Simulation summary

DFT-r2SCAN run on MgAlON (Pca21, no. 29) (remark: without LO-TO splitting) finished: top zone-centre optical mode = 770 1/cm
DFT-r2SCAN run on Li2AlO(BO3) (P21/c, no. 14) (remark: without LO-TO splitting) finished: top zone-centre optical mode = 1431 1/cm
DFT-r2SCAN run on BaLaMgSbO6 (F-43m) (remark: has imaginary modes; without LO-TO splitting) finished: top zone-centre optical mode = 763 1/cm
MACE-MPA-0 (machine-learned potential) run on Eu2Au4ZnGaIn2 (C222, no. 21) (remark: without LO-TO splitting) finished: top zone-centre optical mode = 157 1/cm
DFT-PBEsol run on Ga3AlP2As2 (R3m), +2% biaxial strain in the (11-20) plane (remark: without LO-TO splitting) finished: top zone-centre optical mode = 412 1/cm
DFT-r2SCAN run on Eu2SiO3Cl2 (I4/m, no. 87) (remark: without LO-TO splitting) finished: top zone-centre optical mode = 1052 1/cm
MACE-MPA-0 (machine-learned potential) run on La3Sn4Ge2 (C2/m, no. 12) (remark: without LO-TO splitting) finished: top zone-centre optical mode = 146 1/cm
DFT-HSE06 run on Sc2HfIr2 (P-3m1, no. 164), under uniaxial strain of +0.75% in the [11-20] direction (remark: without LO-TO splitting) finished: top zone-centre optical mode = 263 1/cm
MEAM (force field) run on L10 CoPt, under uniaxial strain of +1.2% in the [110] direction (remark: without LO-TO splitting) finished: top zone-centre optical mode = 222 1/cm
DFT-r2SCAN run on Ruddlesden–Popper K2La2Ti3O10 (remark: without LO-TO splitting) finished: top zone-centre optical mode = 876 1/cm [lab value: highest zone-centre phonon = 875 cm⁻¹ (powder, FT-Raman spectroscopy)]
r2SCAN+rVV10 run on InGeCrF6 (P3), on the lattice of InSnCrF6 (remark: doubtful; without LO-TO splitting) finished: top zone-centre optical mode = 567 1/cm
PET-MAD-S 1.6 (machine-learned potential) run on B4P2AsSb (R3m, no. 160) (remark: without LO-TO splitting) finished: top zone-centre optical mode = 817 1/cm
SevenNet-0+D3(BJ) (machine-learned potential) run on N (C2/c, no. 15), under 2 GPa pressure (remark: without LO-TO splitting) finished: top zone-centre optical mode = 2439 1/cm [lab value: N2 (Pa-3) at ambient pressure: highest zone-centre phonon = 2328 cm⁻¹ (Raman)]
PET-OMAD-S (machine-learned potential) run on TiIrRuCu (Pmmm, no. 47) (remark: without LO-TO splitting) finished: top zone-centre optical mode = 241 1/cm
DFT-r2SCAN run on hR3-CaSi2 (remark: without LO-TO splitting) finished: top zone-centre optical mode = 424 1/cm [lab value: CaSi2 (layered Zintl phase, R-3m): highest zone-centre phonon = 415 cm⁻¹ (powder, Raman spectroscopy)]
rVV10 run on Ti2MoS4Se2 (P-6m2, no. 187) (remark: without LO-TO splitting) finished: top zone-centre optical mode = 377 1/cm
DFT-r2SCAN run on Zr2As (I4/mmm) (remark: without LO-TO splitting) finished: top zone-centre optical mode = 280 1/cm
DFT-PBEsol run on BaGe2Te3 (P-3m1, no. 164) (remark: without LO-TO splitting) finished: top zone-centre optical mode = 160 1/cm
r2SCAN+U run on Ti2O2F3 (Cc, no. 9) (remark: without LO-TO splitting) finished: top zone-centre optical mode = 766 1/cm
PET-OMAD-S+D3(BJ) (machine-learned potential) run on LiYBr4 (P2/m) (remark: without LO-TO splitting) finished: top zone-centre optical mode = 286 1/cm
DFT-r2SCAN run on InSiP3 (Pnma, no. 62) (remark: without LO-TO splitting) finished: top zone-centre optical mode = 504 1/cm
DFT-r2SCAN run on Ga6P2As3Sb (P-4m2, no. 115), biaxially strained by +1% in the (001) plane (remark: without LO-TO splitting) finished: top zone-centre optical mode = 354 1/cm
DFT-r2SCAN run on Ba2ZnO3 (C2/c) (remark: without LO-TO splitting) finished: top zone-centre optical mode = 607 1/cm
DFT-HSE06 run on In3Al3P5As (Cm, no. 8), lattice parameters set to In3Al3P5Sb values (remark: without LO-TO splitting) finished: top zone-centre optical mode = 418 1/cm
DFT-r2SCAN run on SrAlSi5O2N7 (P1, no. 1) (remark: without LO-TO splitting) finished: top zone-centre optical mode = 1137 1/cm
rVV10 run on InS (R3m) (remark: without LO-TO splitting) finished: top zone-centre optical mode = 277 1/cm [lab value: InS (Pnnm): highest zone-centre phonon = 317.6 cm⁻¹ (single crystal, 300 K, Raman scattering)]
MACE-MPA-0 (machine-learned potential) run on Cs2CuAuCl2Br4 (I4/mmm, no. 139) (remark: without LO-TO splitting) finished: top zone-centre optical mode = 388 1/cm
DFT-PBEsol run on beta-W, +1% [110] uniaxial strain, lateral dimensions fixed (remark: without LO-TO splitting) finished: top zone-centre optical mode = 251 1/cm
DFT-r2SCAN run on CoGa2S4 (I-42m) (remark: without LO-TO splitting) finished: top zone-centre optical mode = 369 1/cm
DFT-r2SCAN run on InGa2Sb3 (C2/m, no. 12) (remark: without LO-TO splitting) finished: top zone-centre optical mode = 235 1/cm
r2SCAN+rVV10 run on Mg2In2Se5 (P-3m1) (remark: without LO-TO splitting) finished: top zone-centre optical mode = 303 1/cm
DFT-r2SCAN run on orthorhombic Sc2Mo3O12 (remark: without LO-TO splitting) finished: top zone-centre optical mode = 1007 1/cm